First-principles data

With r²SCAN+rVV10, we obtain for Ag₉Zr₂As₅ [P2₁/m, no. 11] (spin-restricted) an E_form of -0.29 eV/atom.
Calculations on Co₂TiGe [Pm-3m, no. 221] with r2SCAN yield an E_form of -0.33 eV/atom. When Co2TiGe (Fm-3m) is measured, the formation enthalpy is -237 kJ/mol (at 298 K, by direct synthesis calorimetry).
Calculations on Ni₂SiO₄ spinel with LDA yield an E_form of -1.74 eV/atom. Experimentally, it has a formation enthalpy of -328 kcal/mol (spinel, 298 K).
Calculations on Sc4Ir5In [P4/mmm] with r2SCAN yield an E_form of -0.94 eV/atom.
With r2SCAN, we obtain for Sr2SiB2O7 [P-421m] an E_form of -3.01 eV/atom.
With r2SCAN, we obtain for NiNb₈ [I4/mmm, no. 139] an E_form of -0.02 eV/atom.
With MACE-MPA-0 (machine-learned potential), we obtain for ordered WSe₁.₆Te₀.₄ [P3m1, no. 156] (remark: doubtful: it includes the strain energy of another functional's geometry) an E_form of -0.24 eV/atom.
With rVV10, we obtain for 2H-MoSe2 [P63/mmc] an E_form of -0.58 eV/atom. In experiments on it, the formation enthalpy is -234.2 kJ/mol (powder, 298.15 K, fluorine-combustion calorimetry).
Calculations on IrMo [Amm2, no. 38] with HSE06 (remark: doubtful: it includes the strain energy of another functional's geometry) yield an E_form of -0.18 eV/atom.
With r2SCAN, we obtain for ScFrSe₂ [P6₃/mmc, no. 194] an E_form of -1.80 eV/atom.
With r²SCAN+U, we obtain for Pb₂NiP₂O₈ [P2₁/c, no. 14] an E_form of -2.11 eV/atom.
Calculations on InAsS₄ [I-4, no. 82] with HSE06 yield an E_form of -0.29 eV/atom.
Calculations on Ti2AgAl3 [Cmmm] with PET-OMat-S (machine-learned potential) yield an E_form of -0.34 eV/atom.
With PBEsol+D3(BJ), we obtain for Sn₂Zn₂SiO₈ [C2/m, no. 12] an E_form of -1.72 eV/atom.
With r²SCAN+rVV10, we obtain for Na₄Lu₃InP₈S₂₄ [R3, no. 146] an E_form of -0.94 eV/atom.
With r2SCAN, we obtain for RhNiSrSi₂ [I-4m2, no. 119] an E_form of -0.73 eV/atom.
With r2SCAN, we obtain for PuLa₃O₈ [Cmcm, no. 63] an E_form of -3.31 eV/atom.
Calculations on RbSe₃S [P-1, no. 2] with r²SCAN+rVV10 yield an E_form of -0.43 eV/atom.
With r2SCAN, we obtain for ZrSc₂Y₂P₃ [P2₁/c, no. 14] an E_form of -1.32 eV/atom.
With rev-vdW-DF2, we obtain for Na₂AsGeH [P2₁/m, no. 11] an E_form of -0.26 eV/atom.
With PBEsol, we obtain for Cr₂MgC [P6₃/mmc, no. 194] an E_form of 0.03 eV/atom.
Calculations on Bi₂TeSe₂ [R3m, no. 160] with r2SCAN yield an E_form of -0.38 eV/atom. Measurements on Bi2TeSe2 (R-3m) find a formation enthalpy of -128 kJ/mol.
With r2SCAN, we obtain for SnScH [P-6m2, no. 187] an E_form of -0.62 eV/atom.
With r2SCAN, we obtain for AuCu₂Pd [P4/mmm, no. 123] an E_form of -0.14 eV/atom.
With r2SCAN, we obtain for Sn₂Rh₂Ca [I4/mmm, no. 139] an E_form of -0.64 eV/atom.
Calculations on AuAgY₂Ba₂Se₂Te₄ [Amm2, no. 38] with r2SCAN (remark: doubtful: it includes the strain energy of another functional's geometry) yield an E_form of -1.57 eV/atom.
Calculations on Mo₃Ti₂Nb₄ [P-3m1, no. 164] with HSE06 (remark: doubtful: it includes the strain energy of another functional's geometry) yield an E_form of -0.02 eV/atom.
Calculations on Sn₄La₂NaKO₁₂ [I4/mmm, no. 139] with PBEsol yield an E_form of -2.21 eV/atom.
Calculations on ScAgS₂ [I4₁md, no. 109] with r2SCAN yield an E_form of -1.38 eV/atom.
With SevenNet-0 (machine-learned potential), we obtain for BiAlO₃ [C2/m, no. 12] an E_form of -2.10 eV/atom.
With MS-PBEl, we obtain for VS₂ [Fd-3m, no. 227] an E_form of -0.75 eV/atom.
With mBEEF, we obtain for C₃H₃BrN₂S₃ [P2₁/m, no. 11] (remark: doubtful: it includes the strain energy of another functional's geometry) an E_form of 0.11 eV/atom.